HSE06 gives LiLaCl4 [I41/a] a computed band gap E_g of 6.2 eV. r2SCAN predicts that Ta8VC4S8 [R-3m] has a max. atomic-sphere spin moment m_s of 2.17 μ_B. r2SCAN predicts that the IrPdSi2 (010) surface [P2_1/m, monoclinic] (d_slab = 3.5 Å) has a computed band gap E_g of 0.0 eV. r2SCAN+rVV10 and r2SCAN predicts that BaPdS2 [Cmcm, orthorhombic] has an electron polaron coupling constant α of 2.02, a binding energy of the electron polaron of 36 meV, an electron polaron mass of 0.80 m_0, a valence-band Fröhlich constant of 3.82, a hole polaron binding energy of 71 meV and an average LO phonon energy of 17 meV. r2SCAN shifted to the HSE06 gap gives BaSiTeO6 [P-31c, trigonal] a photon energy at which the direct absorption coefficient reaches 1 μm⁻¹ of 5.74 eV, a computed absorption edge offset above E_g of 0.42 eV, a photon energy at which the direct absorption coefficient reaches 10 μm⁻¹ of 6.06 eV, an optical absorption coefficient for vertical transitions at a wavelength of 589 nm of 0.00 per μm and an ideal PCE at 0.5 μm absorber thickness (direct transitions only) of 0.0 %. PBEsol predicts that ordered Ba0.25Sr0.25Ca0.5I2 [Immm, orthorhombic] has a harmonic mean of the directional hole effective masses of 1.437 m_0, a maximum zone-centre phonon frequency ω_max of the modelled cell of 184.1 1/cm and an excess enthalpy over a mechanical mixture of Cmmm SrCaI4 and Cmmm BaCaI4 of 1.380 meV/atom. r2SCAN+U gives FeAu2AlO4 [C2/m, monoclinic] a compression modulus of 178 GPa. HSE06 predicts that La2Zn5Ga3 [P-4m2, tetragonal] has a compression modulus of 72 GPa. When Cd0.25Mg0.75Te (alloy, F-43m) is measured, the band gap is 2.8 eV (film). PBEsol predicts that ordered Cd0.25Mg0.75Te [Pmm2, orthorhombic] has a computed band gap E_g of 1.8 eV. RPA+ on HSE06's orbitals gives P_i diffusion in bixbyite In2O3 (q = +5) (remark: r2SCAN's barrier changed by -0.57 eV from the smaller supercell to the larger, so it may not be converged in the cell's size; r2SCAN's value in the smaller cell, where this and the later corrections are taken, differs from the larger cell's by 0.26 eV; this method missed its lab check) a barrier to long-range migration in 3D of 1.96 eV. optB86b-vdW gives YScAl2N4 [I-4m2, tetragonal] a harmonic mean of the directional hole effective masses of 0.442 m_0. r2SCAN gives Au6ZnIn [P4/mmm] a volume-normalised absorption cross-section of a small spherical particle in water over 400–700 nm of 24 μm²/μm³ and a volume-normalised absorption cross-section of a small spherical particle in water over 700–1350 nm of 2.5 μm²/μm³. r2SCAN gives MgPbSn2Te4 [P2/m, monoclinic] ((001) in-plane biaxial strain of +1.5%) a ΔE vs. the undeformed cell of 2.959 meV/atom and a half-trace of the in-plane stress tensor (compression negative) of 0.982 GPa. r2SCAN + spin-orbit coupling predicts that YRhGe2 [Immm, orthorhombic] (remark: The undoped crystal's own electrons and holes change the coefficient by 10 μV/K or more up to 10²¹ per cm³ at 300 K, up to 10²¹ at 600 K and up to 10²¹ at 900 K, and the second set's often at heavier doping and lower temperature too. Those values, of which some even have their sign reversed, hang on the overlap, and on giving electrons and holes the same relaxation time) has an intrinsic electrical conductivity in the c direction divided by the relaxation time at 300 K of 89 ×10¹⁸ per Ω m s, an intrinsic electrical conductivity in the c direction divided by the relaxation time at 600 K of 93 ×10¹⁸ per Ω m s and an intrinsic electrical conductivity in the c direction divided by the relaxation time at 900 K of 97 ×10¹⁸ per Ω m s. r2SCAN+rVV10 predicts that Ti3CTe3 [P2_1/m, monoclinic] has a CIELAB lightness L* of 70, a color coordinate a* of 3, a color parameter b* of 1 and a chroma (C*_ab) of 3. r2SCAN predicts that Ca2In3 [Fdd2] has a plasma frequency of 3.18 eV, a v_F,rms of 5.28 ×10⁵ m/s, a resistivity–mean free path product (ρλ) of 27.8 ×10⁻¹⁶ Ω m², a lowest plasma frequency ω_p of 2.82 eV, a highest plasma frequency ω_p in any direction of 3.71 eV and a ρ_0λ along the best axis of 22.8 ×10⁻¹⁶ Ω m².